DFT results

When amorphous Se-S-Ge (16 at.% S and 9 at.% Ge, balance Se) is calculated with r2SCAN+rVV10 (remark: a learned potential made the glass; this method failed its lab check; its conductivities tend to be low), the Allen-Feldman thermal conductivity at 300 K is 0.129 W/(m K) and the thermal diffusivity at 300 K is 0.100 mm²/s.
We ran r2SCAN meta-GGA on ZrLi2GeS4 [P2/m] and found that its volume is 18.5 Å³ per atom.
We ran r2SCAN meta-GGA on amorphous Zr-Ni-Al (26 at.% Ni and 7 at.% Al, balance Zr) (remark: a learned potential made the glass; this method failed its lab check) and found that its total thermal conductivity (100 K) is 1.93 W/(m K), its total thermal conductivity (150 K) is 2.70 W/(m K), its total thermal conductivity (200 K) is 3.45 W/(m K), its total thermal conductivity (250 K) is 4.18 W/(m K), its total thermal conductivity (400 K) is 6.44 W/(m K) and its total thermal conductivity (500 K) is 8.00 W/(m K).
We ran r2SCAN+rVV10 on Fr2SiSe4 [C2/m] and found that its field gradient Vzz (Si) is -3.32 ×10²¹ V/m² and its field gradient's asymmetry (Si) is 0.27.
When SnGa2Zn2 [I4/mmm] is calculated with r2SCAN meta-GGA, the shear modulus is 18.2 GPa, the Young's modulus is 50.0 GPa, the Poisson ratio is 0.37, the density is 6.89 g/cm³, the hydrostatic bulk modulus is 63.9 GPa and the universal anisotropy index is 0.70.
When K4Nb2S11 [Pca21] is calculated with B3LYP, the lattice constant a is 13.726 Å, the lattice constant b is 7.625 Å and the lattice constant c is 18.808 Å. In experiments on K4Nb2S11 (Pca21), a = 13.107, b = 7.471, c = 17.966 Å (293 K, diffraction, on the paper's own axes).
When VNa2Br2Cl2 [Cmmm] is calculated with r2SCAN+U+rVV10, the magnetic moment is 0.00 μB per atom.
When VNb4Ta [P-3m1] is calculated with r2SCAN meta-GGA, the interband ε2 (3 eV) is 17 and the interband ε2 (5 eV) is 18.
When Ca2NaSbO [P4/mmm] is calculated with r2SCAN meta-GGA, the energy above hull is 36 meV/atom, the cohesive energy is 3.97 eV/atom, the density is 3.78 g/cm³ and the formation energy with spin-orbit coupling is -1.844 eV/atom.
We ran r2SCAN meta-GGA on BeFr2H4 [Pnma] and found that its electron effective mass is 0.72 electron masses.
When a random solid solution of Ni0.75Mn0.25O [Fm-3m] is calculated with r2SCAN+U, the formation energy is -1.41 eV per atom.
We ran r2SCAN meta-GGA on the (101) surface of GaPdYb [Pnma] (top layer YbPd, then Yb) and found that its surface energy is 1.01 J/m².
When NbAgCs2S4 [Fddd] is calculated with r2SCAN+rVV10, the mean Bader charge (Cs) is 0.83 e, the mean Bader charge (Ag) is 0.33 e, the mean Bader charge (Nb) is 1.87 e and the mean Bader charge (S) is -0.96 e.
When a Ta2Si(101) (I4/mcm) contact to LiOH(001) (P4/nmm) is calculated with r2SCAN+rVV10 with HSE06 band edges (remark: this method failed a lab check: a barrier's change between two metals on one substrate), the electron barrier is 0.69 eV and the hole barrier is 5.50 eV.
We ran DFT (PBEsol) on the (10-10) surface of SnPd2Sc [P6_3/mmc] (t_film = 7.7 Å) and found that its calculated band gap is 0.00 eV. In the lab, bulk SnPd2Sc (Fm-3m) shows a band gap of 0 eV (a metal, no gap).
When the (010) surface of β-ThSiO4 is calculated with r2SCAN meta-GGA, the surface energy is 0.91 J/m².
We ran r2SCAN+rVV10 on V2AlAs3 [P63mc] and found that its density is 5.25 g/cm³, its energy above competing phases is 255 meV/atom, its cohesive energy is 4.19 eV/atom and its states at Fermi level is 0.31 per eV per atom.
When AlZr5 [P-62m] is calculated with r2SCAN meta-GGA, the mean Bader basin volume (Zr) is 21.9 Å³ and the mean Bader basin volume (Al) is 23.3 Å³.
We ran r2SCAN meta-GGA on Co3Zr2Sc2 [I2_13] and found that its mean Bader basin volume (Sc) is 12.3 Å³, its mean Bader basin volume (Zr) is 15.5 Å³ and its mean Bader basin volume (Co) is 21.6 Å³.
We ran HLE17 on ordered GeSe0.25Te0.75 [Cmmm] (remark: doubtful) and found that its electron effective mass is 0.09 electron masses.
We ran HSE06 hybrid DFT on Cs2NaTiBr6 [Fm-3m] and found that its magnetic moment is 0.10 μB per atom.
When conduction electrons in ordered Mg0.25Hg0.25Cd0.5Se [I-42m] is calculated with HSE06+SOC, the Seebeck coefficient at 600 K (doping 1e+18 per cm³) is -327 μV/K, the Seebeck coefficient at 600 K (doping 1e+19 per cm³) is -149 μV/K and the Seebeck coefficient at 600 K (doping 1e+20 per cm³) is -46 μV/K.
We ran HSE06+D3 on HfP2S6 [R3] and found that its calculated least direct gap is 2.82 eV, its calculated band gap with spin-orbit coupling is 2.75 eV, its density is 3.61 g/cm³ and its energy above competing phases is -9 meV/atom.
When KBi2CuS4 [Cmc21] is calculated with r2SCAN+rVV10, the density is 5.57 g/cm³, the energy above competing phases is 2 meV/atom and the cohesive energy is 3.47 eV/atom.